Calculated properties

| crystal | space group | system | method | remark | result | observed |
|---|---|---|---|---|---|---|
| AlTiH6 | R-3, No. 148 | on the lattice of CrAlH6 | HSE06 | - | spin polarization around the Fermi energy 100 %; largest atomic spin magnetic moment 0.630 Bohr magnetons | - |
| Cu2CeLa3O8 | Amm2, No. 38 | - | BEEF-vdW | - | spin polarization around the Fermi energy 22.39 %; largest atomic spin magnetic moment 0.200 Bohr magnetons | - |
| MoTiVS6 | P3m1, No. 156 | - | r2SCAN+rVV10 | - | spin polarization around the Fermi energy -20.99 %; largest atomic spin magnetic moment 0.997 Bohr magnetons | - |
| eta-carbide-type Ni2Ti4O | - | - | PBEsol | doubtful: the cells may be in different spin or electronic states, so their differences needn't come from the stated change | spin polarization around the Fermi energy 1.64 %; largest atomic spin magnetic moment 0.052 Bohr magnetons | - |
| pyrochlore V2Lu2O7 | Fd-3m, No. 227 | at 4 GPa | r²SCAN | - | spin polarization around the Fermi energy 99.97 %; largest atomic spin magnetic moment 1.007 Bohr magnetons | V2Lu2O7 (Fd-3m) at ambient pressure: ordered moment 0.95 μB (powder, for V, 5 K, SQUID saturation moment per V) |
| NiPdCo6 | P3m1, No. 156 | (11-20) surface, 5.0 Å film | r2SCAN+rVV10 | doubtful | spin polarization around the Fermi energy -72.94 % | - |
| Pt2PdFe | P4/mmm, No. 123 | +1.5% uniaxial strain along [110] | N12 | doubtful | spin polarization around the Fermi energy -49.49 % | - |
| Mg5Eu | Cmmm, No. 65 | - | PBEsol | not the ground state | spin polarization around the Fermi energy 53.46 %; largest atomic spin magnetic moment 6.896 Bohr magnetons; total energy with respect to the P6/mmm structure 8.45 meV per atom | - |
| RuKRb2F6 | Fm-3m, No. 225 | - | WC | - | spin polarization around the Fermi energy -99.99 %; largest atomic spin magnetic moment 0.615 Bohr magnetons | - |
| Ca2IrInO6 | C2/m | - | LDA | - | spin polarization around the Fermi energy -32.63 %; largest atomic spin magnetic moment 0.751 Bohr magnetons | - |
| CrTi3Cu2S8 | R-3m, No. 166 | neutral Cu on the Ti site, 28-atom cell | PBEsol | not the ground state; doubtful | spin polarization around the Fermi energy 8.80 %; net spin magnetic moment per cell 4.827 Bohr magnetons | - |